With r2SCAN meta-GGA, we obtain for ilmenite NaBiO$_3$ a static dielectric constant κ of 10.
With HSE06 hybrid DFT, we obtain for C$_{14}$H$_{16}$O$_4$S in P$\bar{1}$ a calculated direct band gap of 4.34 eV and a calculated band gap with SOC of 4.31 eV.
With r2SCAN meta-GGA, we obtain for Al1 La1 O4 Sr1 in I4mm a wavenumber of the most intense Raman band of 469 1/cm, an integrated intensity of the strongest Raman line as a percentage of the total of 30, a differential Raman cross section per unit volume of the strongest line of 32 ×10⁻⁹ per cm per sr, a total Raman scattering efficiency S of 100 ×10⁻⁹ per cm per sr and an average high-frequency dielectric constant ε$_∞$ of 4.01. In experiments on Al1 La1 O4 Sr1 (tetragonal, I4/mmm), the electronic permittivity is 4.2 (along a, infrared reflectance).
With r2SCAN meta-GGA, we obtain for the Pt2Mo-type MoNi$_2$(001) surface (outermost layer Ni, subsurface Mo) an outward relaxation of surface Ni atoms relative to the slab center of -0.10 Å.
With HSE06 hybrid DFT, we obtain for an oxygen divacancy (v$_{O}$–v$_{O}$) in wurtzite BeO in P6$_3$mc a (−/2−) level relative to the valence band maximum of 7.95 eV and a (−/2−) level's depth below the conduction band minimum of 1.63 eV.
Calculations on Cs1 I3 Na2 in Immm with r2SCAN+rVV10 yield a hole effective mass along [010] of 1.0 m_0, an a-axis hole effective mass of 2.1 m_0 and a hole effective mass along the c axis of 2.1 m_0.
With HSE06 hybrid DFT, we obtain for Cr4 O9 P2 in P2$_1$/c a largest absolute integrated magnetization in any Cr atomic sphere of 3.14 Bohr magnetons.
Calculations on Am2 Na1 S3 in Immm with r2SCAN meta-GGA yield a Fermi-level density of states g(E$_F$) in the presence of SOC of 0.83 per eV per atom.
With r2SCAN+rVV10, we obtain for Ho$_2$CdS$_4$ spinel (300 K) a third-order force as a percentage of the second-order force for classical thermal displacements of 20, a four-phonon scattering as a percentage of all scattering of heat-carrying phonons of 11 and a percentage contribution of tunneling to thermal conductivity of 3.
Calculations on a-Zr$_{0.4}$Bi$_{0.34}$Te$_{0.26}$O$_{1.83}$ with r2SCAN+rVV10 (remark: a learned potential made the glass) yield a mean Born effective charge of bismuth of 4.07 e, a mean Born effective charge of oxygen of -2.43 e, a mean Born effective charge of tellurium of 3.96 e and a mean Born effective charge of zirconium of 5.09 e.
With r2SCAN with HSE06 band edges, we obtain for a missing O atom in B1 Bi3 O9 Te1 in P6$_3$ (6c site (0.21, 0.75, 0.34), most favorable growth conditions for this defect) (remark: further charges may be stable) a defect formation energy ΔH$_D$,q (q = +2, E$_F$ = E$_V$) of -2.35 eV, a defect formation energy ΔH$_D$,q (q = +1, E$_F$ = E$_V$) of -0.46 eV and a defect formation energy ΔH$_D$,q (q = 0, E$_F$ = E$_V$) of 0.96 eV.
Calculations on VWMn2 in P4/mmm with r2SCAN meta-GGA yield a V local moment of -1.79 Bohr magnetons, a W local moment of -0.61 Bohr magnetons and a Mn local moment of 2.40 Bohr magnetons.
With r2SCAN meta-GGA, we obtain for Ca2NiIr3Si4 in P-4m2 a Fermi-level density of states g(E$_F$) in the presence of SOC of 0.56 per eV per atom and a cohesive energy including spin-orbit coupling of 5.50 eV/atom.
With r2SCAN and r2SCAN+rVV10, we obtain for Cs2PdSb2 in Cmcm a static dielectric constant κ of 12.
With r2SCAN meta-GGA, we obtain for Al1 B2 Mn5 Sc2 in P4/mbm a Sc 3d electron count per atom (filled states) of 1.9, a Sc 3d-band center vs. E$_F$ (occupied states) of -2.16 eV, a Mn 3d electron count per atom (filled states) of 5.8, a Mn 3d-band center vs. E$_F$ (occupied states) of -2.57 eV, an Al 3p electron count per atom (filled states) of 2.7 and an Al 3p-band center vs. E$_F$ (occupied states) of -3.07 eV.
Calculations on the 119Sn Mössbauer spectrum of La7Ir2Sn2 in Imm2 with r2SCAN meta-GGA yield a δ$_{IS}$ (Sn, rel. to CaSnO$_3$ or SnO$_2$) of 1.90 mm/s, a Mössbauer quadrupole splitting of tin of 0.57 mm/s, a tin electric field gradient (V$_{zz}$) of -6.28 ×10²¹ V/m² and an EFG asymmetry parameter η at the Sn site of 0.74.
With r2SCAN meta-GGA, we obtain for Ge2 Mg1 O6 Sr1 in C2/c a formation energy relative to the convex hull of 112 meV atom⁻¹, a crystal binding energy relative to isolated atoms of 5.17 eV/atom and a density of 4.04 g/cc.
Calculations on Rh1 Ti2 V3 in R$\bar{3}$m with OFR2 yield an enthalpy of formation of -0.3 eV/atom.
Calculations on the (010) surface of AgCuS in Pnma (ending in AgCuS over AgCuS) with r2SCAN meta-GGA yield a specific surface energy of 0.3 J/m2.
Calculations on Au1 Ca1 in Cmcm with r2SCAN meta-GGA yield a Fermi-level density of states g(E$_F$) in the presence of SOC of 0.69 per eV per atom.
With a dielectric-dependent hybrid+SOC, we obtain for the junction between β-Al$_{0.75}$In$_{0.5}$Ga$_{0.75}$O$_3$ and β-AlIn$_{0.25}$Ga$_{0.75}$O$_3$ grown on β-AlIn$_{0.25}$Ga$_{0.75}$O$_3$($\bar{2}$01) (remark: this method failed a lab check: barrier for holes) a ΔE$_v$ (β-Al$_{0.75}$In$_{0.5}$Ga$_{0.75}$O$_3$ relative to β-AlIn$_{0.25}$Ga$_{0.75}$O$_3$) of 0.358 eV.
With HSE06+SOC, we obtain for conduction-band electrons in Hf2 O9 Sr3 Ti1 in P$\bar{3}$m1 a largest ratio of power factor to scattering time at 300 K of 18 ×10¹⁰ W/(m K² s), a largest ratio of power factor to scattering time at 600 K of 51 ×10¹⁰ W/(m K² s) and a largest ratio of power factor to scattering time at 900 K of 76 ×10¹⁰ W/(m K² s).
Calculations on Cr2 Fe1 Ir8 in C2/m with r2SCAN meta-GGA yield a Fermi-level density of states g(E$_F$) in the presence of SOC of 0.76 per eV per atom and a cohesive energy including spin-orbit coupling of 5.86 eV/atom.
With r2SCAN meta-GGA, we obtain for Mg6 Sr2 Zn1 in C2/m a Sr 4d partial density of states at the Fermi level per eV per Sr atom of 0.87 and a Zn 3d partial density of states at the Fermi level per eV per Zn atom of 0.004.
With DFT (PBEsol), we obtain for a Sb substitutional on Pb (next to 1 S and 5 Se) in Pb2 S1 Se1 in P4/nmm (1 out of 16) a calculated energy of the lowest unoccupied state relative to the highest occupied state of 0.000 eV and a calculated largest E$_g$ near the Fermi energy of 0.202 eV. In experiments on undoped PbS0.5Se0.5 (alloy, Fm-3m), the band gap is 0.33 eV (300 K).
With r2SCAN with HSE06 band edges, we obtain for Hf$_5$Si$_3$ on Si(001), with N segregated at the interface (remark: this method failed its lab check) an E$_c$ − E$_F$ at the interface of 0.22 eV and an E$_F$ − E$_v$ at the interface of 0.90 eV.
With HSE06 hybrid DFT, we obtain for post-perovskite CaIrO$_3$ a conduction-band effective mass along the lightest axis of 2.0 m_0, an electron DOS mass m$_{de}$ of 7.6 m_0, an effective density of states for electrons at T = 300 K of 5.3e+20 cm⁻³, an effective mass of holes of 3.5 m_0, a hole effective mass along the lightest direction of 1.4 m_0 and a largest eigenvalue of the hole effective mass tensor of 43 m_0.
With r2SCAN meta-GGA, we obtain for B1 Cl2 H4 K1 Zn1 in P2$_1$/m (remark: has imaginary modes) a minimum phonon frequency (negative if imaginary) of -69 1/cm and a highest phonon frequency ω$_{max}$ of 2561 1/cm.
With r2SCAN+rVV10, we obtain for the 2D heterostructure PtSeS/Mo$_{0.25}$W$_{0.75}$Se$_2$ a binding energy per unit area of 16.2 meV Å⁻², an interface spacing of 3.42 Å and an interface dipole of 0.151 eV.
With r2SCAN+U, we obtain for Cr1 O6 Sn1 Zr1 in P4$_2$nm a magnitude of the Zr quadrupole coupling constant of 34.8 MHz, a highest pure quadrupole resonance frequency of zirconium of 10.4 MHz, a tin electric field gradient (V$_{zz}$) of 5.75 ×10²¹ V/m² and an EFG asymmetry parameter η at the Sn site of 0.08.
With PBEsol+SOC, we obtain for IrSn2 in Fm-3m a SC gap of 0.089 meV, a London magnetic penetration depth of 45 nm, a superconducting coherence length of 1100 nm, a phonon-enhanced Sommerfeld coefficient of 4.8 mJ/(K² mol of formula units), a total DOS at the Fermi level (both spins) of 0.47 per eV per atom and an unscreened plasma frequency of 5.4 eV.
With r2SCAN and HSE06, we obtain for LiO3 in Imm2 a stiffness matrix element C$_{11}$ of 59.6 GPa, a stiffness matrix element C$_{12}$ of 15.5 GPa, a stiffness matrix element C$_{13}$ of 19.8 GPa, a stiffness matrix element C$_{22}$ of 178 GPa, a stiffness matrix element C$_{23}$ of 30.1 GPa and a stiffness matrix element C$_{33}$ of 71.2 GPa.